Calculated properties

Hf2MnPt (space group P4/mmm) by r2SCAN → Hf–Mn nearest-neighbor distance 2.85 Å, Hf–Pt nearest-neighbor distance 2.85 Å
Ca2CuInS4 (space group No. 121) by HSE06 → computed direct gap E_g,dir 2.271 eV
ordered InTe0.5S0.5 (space group No. 31), +2% [001] uniaxial strain by mTASK → computed E_gap 1.8 eV
Mg3Sb2 (space group No. 164), uniaxial [0001] strain of +1.5%, laterally clamped by LDA → strain energy per atom 1.416 meV atom⁻¹, uniaxial stress (+ tensile, − compressive) 1.171 GPa
As4IKO6 (space group No. 191) by HSE06+BSE → index of refraction n at a wavelength of 589 nm accounting for electron-hole attraction 2.251
ordered In0.25Al0.75P (space group No. 215), n-type conduction by HSE06 with spin–orbit coupling → S at carrier concentration 1e+18 cm⁻³ and T = 600 K -588 μV K⁻¹, S at carrier concentration 1e+19 cm⁻³ and T = 600 K -390 μV K⁻¹, S at carrier concentration 1e+20 cm⁻³ and T = 600 K -201 μV K⁻¹, S at carrier concentration 1e+21 cm⁻³ and T = 600 K -71 μV K⁻¹
β-O2Te (space group No. 61), n-type conduction by r2SCAN with spin–orbit coupling → maximum power factor per unit relaxation time (PF/τ) at 300 K 3.5 ×10¹⁰ W/(m K² s), maximum power factor per unit relaxation time (PF/τ) at 600 K 9.2 ×10¹⁰ W/(m K² s), maximum power factor per unit relaxation time (PF/τ) at 900 K 15 ×10¹⁰ W/(m K² s)
CuMgO8Se2 (space group No. 14) by r2SCAN → bulk modulus B 59 GPa
Ni5Pt6Sn (space group No. 71) by r2SCAN with spin–orbit coupling → magnetization due to electron spin 0.41 T
Ba8Pd2PtAu (space group P2/m) by r2SCAN → Ba–Pt nearest-neighbor distance 3.15 Å, Ba–Pd nearest-neighbor distance 3.18 Å, Ba–Au nearest-neighbor distance 3.27 Å
Al2SiS (space group I-42d), electrons by HSE06 with spin–orbit coupling → S at carrier concentration 1e+18 cm⁻³ and T = 300 K -420 μV K⁻¹, S at carrier concentration 1e+19 cm⁻³ and T = 300 K -231 μV K⁻¹, S at carrier concentration 1e+20 cm⁻³ and T = 300 K -87 μV K⁻¹, S at carrier concentration 1e+21 cm⁻³ and T = 300 K -28 μV K⁻¹
B2PV5 (space group No. 140) by r2SCAN → V-3d N(E_F) per eV per V atom 0.39, B-2p N(E_F) per eV per B atom 0.030, P-3p N(E_F) per eV per P atom 0.014
NiPtF6 (space group R-3) by r2SCAN+U → √⟨u_c²⟩ of Ni at 298 K 0.079 Å, u_rms,⊥c(Ni, 298 K) 0.084 Å, √⟨u_c²⟩ of Pt at 298 K 0.071 Å, u_rms,⊥c(Pt, 298 K) 0.075 Å, √⟨u_c²⟩ of F at 298 K 0.110 Å, u_rms,⊥c(F, 298 K) 0.103 Å
F8Ge2V (space group No. 2) by r2SCAN+U+rVV10 → average Bader charge of Ge 1.56 e, average Bader charge of V 2.43 e, average Bader charge of F -0.69 e
Ag2Cl2F4Ir (space group No. 2) by r2SCAN → energy above the ground-state hull 0.0 meV atom⁻¹, crystal binding energy relative to isolated atoms 3.35 eV/atom, calculated density 5.80 g/cm^3, formation energy E_f calculated with spin–orbit coupling (SOC) -1.252 eV/atom
Ba2Cu3FO6Y (space group No. 47) by r2SCAN → energy above the ground-state hull 65 meV atom⁻¹, crystal binding energy relative to isolated atoms 5.12 eV/atom, calculated density 6.26 g/cm^3
AlB2-type B2Ti (space group No. 191), +2.4% [11-20] uniaxial strain by PBEsol → computed E_gap 0.0 eV; vs measured: unstrained B2Ti (P6/mmm): band gap 0 eV (a metal, no gap)
wolframite-type MoNiO4 (space group No. 13) by HSE06 → computed E_gap 2.8 eV; vs measured: band gap 1.7 eV (polycrystal, 295 K, optical reflectance edge)
Cr9Fe3O19Sr (space group No. 194) by r2SCAN+U → average Bader volume of Sr 16.5 Å3, average Bader volume of Fe 9.3 Å3, average Bader volume of Cr 7.6 Å3, average Bader volume of O 11.7 Å3
Li3MnSe6Ti2 (space group No. 2) by r2SCAN → energy above the ground-state hull 17 meV atom⁻¹, crystal binding energy relative to isolated atoms 4.01 eV/atom, calculated density 4.63 g/cm^3
NaSSeY (space group No. 160), strained +3% in shear between [0001] and [1-100] by PBEsol → computed direct gap E_g,dir 2.686 eV
I4O3W2 (space group No. 12) by r2SCAN+rVV10 (remark: the magnetic order is undecided) → magnetization M 0.0 μB per atom
MgO(100)/K3AuO(110) heterojunction by r2SCAN+rVV10 with HSE06 band edges → band offset VBM(MgO) − VBM(K3AuO) -0.962 eV, band offset CBM(MgO) − CBM(K3AuO) 4.32 eV
N2OSi2(010) slab (space group No. 41) by r2SCAN → surface energy γ 2.9 J/m²
Ca4Ga3Pt (space group No. 25) by r2SCAN → C11 46.7 GPa, C12 34.0 GPa, C13 35.1 GPa, C22 93.6 GPa, C23 26.9 GPa, C33 71.5 GPa
hexagonal GeSe, hole carriers by r2SCAN with spin–orbit coupling (remark: The undoped crystal's own electrons and holes change the coefficient by 10 μV/K or more up to 10¹⁹ per cm³ at 300 K, up to 10²⁰ at 600 K and up to 10²⁰ at 900 K, and the second set's often at heavier doping and lower temperature too. Those values, of which some even have their sign reversed, hang on the gap, and on giving electrons and holes the same relaxation time. r2SCAN usually makes a gap too narrow. HSE06 gives these bands a gap of 0.21 eV) → (PF/τ)_max (600 K, abs(S) ≥ 100 μV/K) 10 ×10¹⁰ W/(m K² s), (PF/τ)_max (900 K, abs(S) ≥ 100 μV/K) 15 ×10¹⁰ W/(m K² s)
InNaOSe (space group No. 26) by HSE06 → computed E_gap 2.7 eV
F6HfNi (space group No. 148), at T = 600 K by r2SCAN+U → a-axis κ_ph within one 100 nm crystallite 1.9 W/(m K), lattice contribution to the thermal conductivity along b within one grain of size 100 nm 1.9 W/(m K), lattice contribution to the thermal conductivity along c within one grain of size 100 nm 2.4 W/(m K)
Ca11Fe2N10 (space group No. 8), at T = 600 K by r2SCAN → lattice heat conductivity 1.7 W/(m K), κ_lat without phonon-isotope scattering 1.7 W/(m K), κ_lat (grain size 100 nm) 1.5 W/(m K), lattice thermal diffusivity 0.77 mm²/s, ρc_v 2.24 MJ/(m³ K), anharmonic phonon line width in % of frequency (heat-capacity-weighted average) 5.0
Na4NiO8Pd3 (space group No. 12) by r2SCAN+U → energy above the ground-state hull 51 meV atom⁻¹, calculated density 5.53 g/cm^3
CaNbO4 (space group No. 14) by HSEsol → E_f -2.8 eV/atom
C10H6Te2 (space group No. 2), (001) plane strained biaxially by -2.4% by r2SCAN+D3(BJ) → electron effective mass m* 1.52 m_0